When rutile SnO2 (space group P42/mnm) (+2% biaxial strain in the (001) plane, other dimensions held) is calculated with GGA-PBE, the computed lowest direct bandgap is 0.330 eV. In the lab, unstrained SnO2 (rutile, P42/mnm) shows a band gap of 3.5 eV.
When LaVO4 (space group I41/amd) (on the lattice of LuVO4) is calculated with GGA-PBE, the computed lowest direct bandgap is 3.360 eV.
When InGa4P3As2 (space group R3m) is calculated with GGA-PBE (remark: doubtful: the gap is so narrow that the bands may be crossed or inverted), the computed lowest direct bandgap is 0.085 eV.
We ran HSE06@PBE on Ge2N2O (space group Cmc21) (+3% uniaxial strain along [010], other dimensions held) and found that its computed lowest direct bandgap is 4.059 eV.
When Ga4TeSe2S (space group #156) is calculated with HSE06@PBE, the computed lowest direct bandgap is 1.001 eV.
We ran PBE0@PBE on MgCN2 (space group #166) and found that its computed lowest direct bandgap is 6.648 eV.
We ran GW (G0W0@PBE) on BN (space group #187) (at 3 GPa) and found that its computed lowest direct bandgap is 6.016 eV. In the lab, BN (hexagonal (layered), P63/mmc) shows a smallest direct gap of 6.42 eV (film, 300 K, photocurrent excitation spectroscopy).
When tetragonal CsPb2Br5 is calculated with HSE06@PBE, the computed lowest direct bandgap is 4.199 eV.
We ran LDA on hieratite (K2SiF6) (at 6 GPa) and found that its computed lowest direct bandgap is 8.646 eV. In the lab, K2SiF6 (Fm-3m) at ambient pressure shows an optical gap of 9.6 eV (powder, 7.3 K, exciton peak in synchrotron VUV luminescence excitation spectrum).
When rock-salt KBr (space group #225) is calculated with HSE06@PBE, the computed lowest direct bandgap is 5.588 eV. Experimentally, it has a band gap of 7.4 eV (rock salt, mostly low-temperature values).
When Al2NP (space group #8) is calculated with r²SCAN, the computed lowest direct bandgap is 1.030 eV.
We ran GGA-PBEsol on TiSiC2 (space group #160) and found that its computed lowest direct bandgap is 1.355 eV.